We ran DFT-r2SCAN on CaPt2AlSn (space group P4/nmm) and found that its Re(ε) at 633 nm is -11 and its Im(ε) at 633 nm is 11.
We ran DFT-r2SCAN on Nb3Co8Pt (space group P3m1) and found that its Nb 4d orbital occupancy per atom is 4.4, its band center ε_4d − EF of occupied Nb states is -2.49 eV, its Co 3d orbital occupancy per atom is 7.7, its band center ε_3d − EF of occupied Co states is -2.85 eV, its Pt 5d orbital occupancy per atom is 8.9 and its band center ε_5d − EF of occupied Pt states is -3.95 eV.
When a Bi-for-Zn substitution in Ag2 I4 Zn1 (space group #31) (sublattice concentration 1/4) is calculated with DFT-r2SCAN, the unit cell dimension a is 9.186 Å, the lattice parameter b is 7.729 Å, the c-axis length is 7.355 Å, the mean dopant–neighbour distance over the 4 closest atoms is 3.160 Å and the volume change per atom is 1.869 %.
We ran r2SCAN+rVV10 on C3H10Cl5Hg2N (space group #2) and found that its effective electron mass at 21° to the [111] direction is 0.82 mₑ, its effective electron mass at 15° to the [10−1] direction is 0.91 mₑ and its effective electron mass at 8° to the [1−11] direction is 0.97 mₑ.
We ran DFT-r2SCAN on Al1 Na3 P2 (space group #72) and found that its Froehlich coupling parameter of the electron polaron is 1.72, its electron polaron binding energy is 47 meV, its polaron mass for electrons is 0.69 mₑ and its average longitudinal optical (LO) phonon energy is 27 meV.
When SrZnOS (space group Cmc21) is calculated with DFT-r2SCAN, the second-order elastic constant C11 is 122 GPa, the second-order elastic constant C12 is 53.6 GPa, the second-order elastic constant C13 is 25.9 GPa, the second-order elastic constant C22 is 94.8 GPa, the second-order elastic constant C23 is 37.6 GPa and the second-order elastic constant C33 is 148 GPa.
When Co1 Rh1 Sn1 Zn1 (space group #216) is calculated with DFT-r2SCAN, the D(EF) is 0.28 per eV per atom.
We ran r2SCAN with HSE06 band edges on crystalline Ta3ZrN4 on amorphous Al2O3 with 7 O/nm² between them (remark: a learned potential made the glass; doubtful) and found that its barrier height ΦBp is 3.396 eV.
When DyCuSn (space group P63mc) is calculated with DFT-r2SCAN, the average Bader charge of Dy is 1.51 e, the average Bader charge of Cu is -0.61 e and the average Bader charge of Sn is -0.91 e.
When Ta substituting for Ir in fcc Ir (space group Fm-3m) (1 in 27) is calculated with DFT-r2SCAN, the ΔE_sub is -2.67 eV.
We ran DFT-HSE06 on Mg1 O2 (space group #205) and found that its calculated minimum direct band gap is 6.49 eV and its calculated fundamental gap including spin–orbit effects is 6.35 eV. Measurements on Mg1 O2 (Pa-3) find an optical gap of 4.41 eV (nanostructure, UV-Vis absorption).
When holes in GaAs (space group P42/mnm) is calculated with r2SCAN+SOC (remark: The undoped crystal's own electrons and holes change the coefficient by 10 μV/K or more up to 10¹⁸ per cm³ at 900 K, and the second set's often at heavier doping and lower temperature too. Those values hang on the gap, and on giving electrons and holes the same relaxation time. r2SCAN usually makes a gap too narrow. HSE06 gives these bands a gap of 1.24 eV), the thermopower S with 1e+18 carriers/cm³ at 900 K is 540 uV/K, the thermopower S with 1e+19 carriers/cm³ at 900 K is 420 uV/K, the thermopower S with 1e+20 carriers/cm³ at 900 K is 234 uV/K and the thermopower S with 1e+21 carriers/cm³ at 900 K is 106 uV/K.
When Al2 Mg3 Pt3 (space group #71) is calculated with PET-OMat-S (machine-learned potential), the modulus of rigidity (Hill average) is 50.47 GPa, the E_Hill is 129.1 GPa, the VRH Poisson's ratio is 0.279, the aggregate compressional wave velocity VP is 4.232 km/s, the transverse sound velocity vt of the polycrystalline aggregate is 2.344 km/s and the elastic Debye temperature θD is 307.9 K.
When the (10-11) B1 Rh6 Sn4 surface (space group #194) (outermost layer B, subsurface Rh and, on the other side, outermost layer Rh, subsurface Sn) is calculated with DFT-r2SCAN, the mean E_surf is 1.47 J/m^2 and the mean tensile surface stress τ (in-plane average) is 1.2 N/m.
When F1 Ir2 O3 (space group #10) is calculated with DFT-r2SCAN, the mass density is 10.21 g/cc, the energy relative to competing phases is 86 meV atom⁻¹, the cohesive energy per atom is 4.91 eV atom⁻¹ and the density of states at the Fermi level is 0.33 per eV per atom.
We ran mTASK on a (100)-cut slab of I5 In4 Rb1 (thickness ≈ 11 Å, indexed as {310} in the underlying cubic cell, Li substituted for the outermost In) and found that its E_vac − E_CBM is 1.11 eV.
We ran r2SCAN shifted to the HSE06 gap on C2 Cu1 K1 O6 (space group #148) and found that its calculated onset energy in excess of the band gap Eg is 0.05 eV, its threshold energy for direct absorption of 10 per micrometer is 2.11 eV and its theoretical maximum power conversion efficiency of a 0.5 μm thick solar cell from direct absorption is 20.1 %.
We ran DFT-r2SCAN on rhombohedral Sb (space group R-3m) (+3.38% shear strain between [1-100] and [0001]) and found that its wavenumber of the lowest-lying optical phonon at the Brillouin zone centre (negative if imaginary) is 109.5 1/cm.
When K5FeO4 (space group Pbca) is calculated with r2SCAN+U, the energy above hull (E_hull) is 0.0 meV atom⁻¹ and the mass density is 2.75 g/cc.
We ran r2SCAN+rVV10 on RbInO (space group C2/m) and found that its energy above hull (E_hull) is 19 meV atom⁻¹, its cohesive energy per atom is 3.38 eV atom⁻¹ and its mass density is 4.91 g/cc.
We ran DFT-r2SCAN on Au4 Ca2 Ga3 In1 (space group #115) and found that its compression modulus is 81 GPa.
When ordered PbS0.25Te0.75 (space group #12) is calculated with DFT-PBEsol, the wavenumber of the lowest-lying optical phonon at the Brillouin zone centre (negative if imaginary) is 33.98 1/cm.
When Cu1 Ni15 Ti4 (space group #123) is calculated with DFT-r2SCAN, the Bader volume averaged over Ti sites is 8.8 Å3, the Bader volume averaged over Ni sites is 11.9 Å3 and the Bader volume averaged over Cu sites is 10.7 Å3.
We ran DFT-r2SCAN on VGaAl (space group I4/mmm) and found that its absorptive part ε2 of the interband dielectric function averaged from 800 to 2500 nm is 29.